{"formula": "CeB4 (D1_e (ThB4 type), P4/mbm, 20 atoms per cell)", "source": "experimental", "volume of the conventional unit cell": "211.6 Å³, or 10.58 Å³ per atom"}
{"formula": "PrNi3 (PuNi3 type, R-3m, hexagonal axes, Z = 9, powder)", "source": "experimental", "volume of the conventional unit cell": "544.9 Å³, or 15.14 Å³ per atom"}
{"formula": "Ba3Tm4O9 (R3, hexagonal axes, 48 atoms per cell, diffraction)", "source": "experimental", "volume of the conventional unit cell": "792.6 Å³, or 16.51 Å³ per atom"}
{"formula": "Na2UBr6 (P-3m1, 27 atoms per cell, diffraction)", "source": "experimental", "volume of the conventional unit cell": "892.8 Å³, or 33.07 Å³ per atom"}
{"formula": "MnSnF6 (R-3, hexagonal axes, 24 atoms per cell, powder, uncertain last digit)", "source": "experimental", "volume of the conventional unit cell": "358.2 Å³, or 14.92 Å³ per atom"}
{"formula": "CoMn2O4 (tetragonal spinel, I41/amd, Z = 4)", "source": "experimental", "volume of the conventional unit cell": "303.6 Å³, or 10.84 Å³ per atom"}
{"formula": "C2H6O2 (P212121, 40 atoms per cell, 220 K, neutron powder diffraction)", "source": "experimental", "volume of the conventional unit cell": "326.3 Å³, or 8.16 Å³ per atom"}
{"formula": "Sb4S5Cl2 (Pnma, Z = 4, diffraction)", "source": "experimental", "volume of the conventional unit cell": "1124 Å³, or 25.54 Å³ per atom"}
{"formula": "Fe2VGa (L2_1, Fm-3m, Z = 4)", "source": "experimental", "volume of the conventional unit cell": "193.3 Å³, or 12.08 Å³ per atom"}
{"formula": "TaAgS3 (Cmc21, 20 atoms per cell, diffraction)", "source": "experimental", "volume of the conventional unit cell": "367.8 Å³, or 18.39 Å³ per atom"}
{"formula": "CuInSe2 (chalcopyrite, I-42d, 16 atoms per cell)", "source": "experimental", "volume of the conventional unit cell": "386.6 Å³, or 24.16 Å³ per atom"}
{"formula": "NbCrP (orthorhombic TiNiSi-type, Pnma, 12 atoms per cell, single crystal, 300 K, Pnma setting, single-crystal x-ray diffraction)", "source": "experimental", "volume of the conventional unit cell": "162 Å³, or 13.50 Å³ per atom"}
{"formula": "K2NaZn2H5C4O14 (P21/c, Z = 2, diffraction)", "source": "experimental", "volume of the conventional unit cell": "599.6 Å³, or 10.71 Å³ per atom"}
{"formula": "Mn5Si3 (P63/mcm, Z = 2, diffraction)", "source": "experimental", "volume of the conventional unit cell": "197.9 Å³, or 12.37 Å³ per atom"}
{"formula": "CaCO3 (Pnma, Z = 4, diffraction)", "source": "experimental", "volume of the conventional unit cell": "227 Å³, or 11.35 Å³ per atom"}
{"formula": "YbInAu2 (Fm-3m, Z = 4)", "source": "experimental", "volume of the conventional unit cell": "322.8 Å³, or 20.18 Å³ per atom"}
{"formula": "CHN3 (P21/c, 20 atoms per cell, 298 K, diffraction)", "source": "experimental", "volume of the conventional unit cell": "198.5 Å³, or 9.93 Å³ per atom"}
{"formula": "GaAgP2Se6 (P-31c, Z = 2, diffraction)", "source": "experimental", "volume of the conventional unit cell": "468.8 Å³, or 23.44 Å³ per atom"}
{"formula": "Gd2C3 (Pu2C3 type, I-43d, 40 atoms per cell)", "source": "experimental", "volume of the conventional unit cell": "580.2 Å³, or 14.51 Å³ per atom"}
{"formula": "CeAl4 (D1_3, I4/mmm, 10 atoms per cell)", "source": "experimental", "volume of the conventional unit cell": "192.4 Å³, or 19.24 Å³ per atom"}
{"formula": "NdCrO3 (Pnma, 20 atoms per cell, powder, X-ray diffraction)", "source": "experimental", "volume of the conventional unit cell": "228.8 Å³, or 11.44 Å³ per atom"}
{"formula": "AgYTe2 (trigonal, CuScS2 type, P3m1, Z = 1)", "source": "experimental", "volume of the conventional unit cell": "113.8 Å³, or 28.44 Å³ per atom"}
{"formula": "CoNiH12C4N4O6 (Pnma, Z = 4, 293 K, diffraction)", "source": "experimental", "volume of the conventional unit cell": "1208 Å³, or 10.78 Å³ per atom"}
{"formula": "TiCu (γ, B11, P4/nmm, Z = 2)", "source": "experimental", "volume of the conventional unit cell": "56.97 Å³, or 14.24 Å³ per atom"}